Computed values

With r2SCAN+rVV10, we obtain for Y8GeAs3Te4 in R-3m a number of electrons in occupied 4d states per Y atom of 2.0, a number of electrons in occupied 4s states per Ge atom of 1.3, a normalized first moment of the occupied Ge 4s projected density of states about EF of -8.54 eV, a number of electrons in occupied 4p states per Ge atom of 3.3, a normalized first moment of the occupied Ge 4p projected density of states about EF of -2.05 eV and a number of electrons in occupied 4s states per As atom of 1.5.

Calculations on Ag3GaBr2F6 in C2/m, no. 12 with r2SCAN yield a number of electrons in occupied 4p states per Br atom of 5.2, a normalized first moment of the occupied Br 4p projected density of states about EF of -2.59 eV, a number of electrons in occupied 2p states per F atom of 5.6 and a normalized first moment of the occupied F 2p projected density of states about EF of -3.24 eV.

Calculations on ScAl3 in P63/mmc, no. 194 with r2SCAN yield an abs. cross section per particle volume (small sphere in water, 400–700 nm) of 11 μm²/μm³ and an abs. cross section per particle volume (small sphere in water, 700–1350 nm) of 4.4 μm²/μm³.

With r2SCAN+rVV10, we obtain for C14H30CuN8O2S2 in P-1, no. 2 a nearest-neighbour O–H distance of 0.99 Å, a nearest-neighbour N–H distance of 1.03 Å, a nearest-neighbour C–H distance of 1.09 Å, a nearest-neighbour C–N distance of 1.17 Å, a nearest-neighbour C–S distance of 1.64 Å and a nearest-neighbour Cu–N distance of 2.00 Å.

Calculations on In3Al3As2Sb4 in Cm, no. 8 with HSE06 yield a ΔHf of -0.3 eV per atom.

Calculations on InAsTe3 in P21/m, no. 11 with r2SCAN+SOC (remark: The undoped crystal's own electrons and holes change the coefficient by 10 μV/K or more up to 10²⁰ per cm³ at 300 K, up to 10²¹ at 600 K and up to 10²¹ at 900 K, and the second set's often at heavier doping and lower temperature too. Those values, of which some even have their sign reversed, hang on the overlap, and on giving electrons and holes the same relaxation time. r2SCAN can close a real gap. HSE06 gives these bands a gap of 0.09 eV) yield an intrinsic electrical conductivity in the most conductive direction divided by the relaxation time at 300 K of 6.0 ×10¹⁸ per Ω m s, an intrinsic electrical conductivity in the most conductive direction divided by the relaxation time at 600 K of 12 ×10¹⁸ per Ω m s, an intrinsic electrical conductivity in the most conductive direction divided by the relaxation time at 900 K of 22 ×10¹⁸ per Ω m s, an undoped electrical conductivity normalised by relaxation time τ (second principal axis, 300 K) of 4.3 ×10¹⁸ per Ω m s, an undoped electrical conductivity normalised by relaxation time τ (second principal axis, 600 K) of 8.1 ×10¹⁸ per Ω m s and an undoped electrical conductivity normalised by relaxation time τ (second principal axis, 900 K) of 14 ×10¹⁸ per Ω m s.

Calculations on ordered W0.25Mo0.75B in Imm2, no. 44 with r2SCAN yield a Fermi-level DOS including spin-orbit effects of 0.31 per eV per atom.

Calculations on Bi3SbTe6 in R-3m, no. 166 with HSE06+D3 yield a total magnetic moment per atom of 0.0 μB/atom.

With HSE06, we obtain for a Ca_V center in Ca2VO4Cl in Pbcm, no. 57 a charge-state transition level (+3/+2) referenced to the VBM of 1.16 eV, a charge-state transition level (+3/+2) under the CBM of 3.77 eV, a charge-state transition level (+2/+1) referenced to the VBM of 1.45 eV, a charge-state transition level (+2/+1) under the CBM of 3.48 eV, a charge-state transition level (+1/0) referenced to the VBM of 1.87 eV and a charge-state transition level (+1/0) under the CBM of 3.06 eV.

With r2SCAN+rVV10, we obtain for ordered Cd0.2Zn0.8Se in I-4m2, no. 119 a crystallographic density Dx of 5.43 g/cm3, an energy relative to competing phases of 9 meV/atom and an atomization energy per atom of 2.96 eV per atom.

Calculations on Hf6Fe5Cu in Immm with r2SCAN yield an EFG tensor eigenvalue Vzz for Cu of 0.37 ×10²¹ V/m², a copper electric field gradient (EFG) asymmetry parameter of 0.92, a magnitude of CQ(Cu) of 1.97 MHz and a frequency of the uppermost Cu NQR line of 1.11 MHz.

Calculations on Ca3Ga4Ge2 in C2/m, no. 12 with r2SCAN yield a real part ε1 of the complex permittivity for 633 nm light of 15 and a dielectric loss factor ε″ at 633 nm wavelength of 16.

Calculations on V2Ru3 in I4/mmm, no. 139 with r2SCAN yield an EFG tensor eigenvalue Vzz for V of 1.68 ×10²¹ V/m², a vanadium electric field gradient (EFG) asymmetry parameter of 0.00, a magnitude of CQ(V) of 2.11 MHz and a frequency of the uppermost V NQR line of 0.452 MHz.

Calculations on Eu2ZnGa in Fm-3m with r2SCAN yield a number of electrons in occupied 5d states per Eu atom of 1.8, a normalized first moment of the occupied Eu 5d projected density of states about EF of -2.19 eV, a number of electrons in occupied 4f states per Eu atom of 6.8, a normalized first moment of the occupied Eu 4f projected density of states about EF of -0.50 eV, a number of electrons in occupied 3d states per Zn atom of 10 and a normalized first moment of the occupied Zn 3d projected density of states about EF of -7.31 eV.

With PBEsol, we obtain for LaSc6InN8 in C2/m, no. 12 a ΔHf of -1.6 eV per atom.

Calculations on NaPbVF6 in P-31c, no. 163 with r2SCAN+U yield a nearest-neighbour V–F distance of 1.95 Å, a nearest-neighbour Na–F distance of 2.26 Å and a nearest-neighbour Pb–F distance of 2.48 Å.

With r2SCAN, we obtain for Ti6CN2 in P42/mnm an rms atomic displacement of titanium per Cartesian direction at 298 K of 0.058 Å, an rms atomic displacement of carbon per Cartesian direction at 298 K of 0.063 Å and an rms atomic displacement of nitrogen per Cartesian direction at 298 K of 0.061 Å.

With HSE06, we obtain for TlMgSbBr6 in P312, no. 149 (pressurized to 1 GPa) a cell parameter a of 7.062 Å, a unit-cell parameter c of 7.040 Å, a crystallographic density Dx of 4.532 g/cm3, a mean nearest-neighbor separation of 2.748 Å, a shortest Sb–neighbor distance in the first coordination shell of 2.794 Å and a maximum distance from Sb to its first-shell neighbors of 2.794 Å.

Calculations on SrLa4ON4 in I4/m, no. 87 with r2SCAN yield a bulk modulus K of 117 GPa.

Calculations on Cu3ScS3 in R-3, no. 148 (T/K = 300) with r2SCAN yield a lattice thermal conductivity κL in the a direction of 1.3 W/m·K, a phonon thermal conductivity along b of 1.3 W/m·K and a lattice part of the thermal conductivity along c of 1.2 W/m·K.

Calculations on Pr2BiN in P4/nmm, no. 129 with r2SCAN+rVV10 yield a number of electrons in occupied 5d states per Pr atom of 1.7, a normalized first moment of the occupied Pr 5d projected density of states about EF of -2.45 eV, a number of electrons in occupied 6s states per Bi atom of 1.7, a normalized first moment of the occupied Bi 6s projected density of states about EF of -10.41 eV, a number of electrons in occupied 6p states per Bi atom of 3.8 and a normalized first moment of the occupied Bi 6p projected density of states about EF of -1.84 eV.

Calculations on LiPt in P-6m2, no. 187 with r2SCAN yield a nearest-neighbour Li–Pt distance of 2.62 Å.

Calculations on La6S5 in C2/m, no. 12 with r2SCAN+rVV10 yield a bulk modulus K of 73 GPa.

With r2SCAN, we obtain for K4HF3 in Pm-3m, no. 221 an EFG tensor eigenvalue Vzz for H of 0.00 ×10²¹ V/m² and an EFG tensor eigenvalue Vzz for F of 0.00 ×10²¹ V/m².

Calculations on Cs2NaCrI6 in P-3m1, no. 164 with HSE06 yield a calculated direct band gap of 2.07 eV and a calculated fundamental gap including spin–orbit effects of 1.87 eV.

Calculations on Cu4AgSn in F-43m, no. 216 with r2SCAN yield a crystallographic density Dx of 9.38 g/cm3, an energy relative to competing phases of 51 meV/atom, an atomization energy per atom of 3.57 eV per atom and a total DOS at the Fermi energy of 0.39 per eV per atom.

Calculations on Zr2MgIn in Pmmm, no. 47 with PBEsol (remark: without LO-TO splitting) yield an ω_max(Γ) of 262 cm-1.

Calculations on a film of ZrZn2 on ZnO (000-1) with r2SCAN yield a specific interfacial energy of -1.48 J/m2.

With r2SCAN, we obtain for MgHfMoO6 in P42nm, no. 102 a valence-band hole effective mass within the ab plane of 1.9 m_0 and a mh* along c of 2.6 m_0.

Calculations on Sc on Mg's site next to interstitial H in MgO in Fm-3m with HSE06 yield a net magnetic moment of the defect with charge +2 of 0 Bohr magnetons and a net magnetic moment of the defect with charge 0 of 0 Bohr magnetons.

With v2-sregTM, we obtain for LiK2AgO2 in I4/mmm, no. 139 an effective mass of electrons of 1.01 m_0.

Calculations on Fe3S in I-4, no. 82 with r2SCAN yield a shear modulus of elasticity of 36 GPa and a Young's modulus of elasticity of 99 GPa. In the lab, Fe3S (I-4) shows a shear modulus of 46 GPa (tetragonal, magnetic, powder, 300 K, NRIXS with equation of state).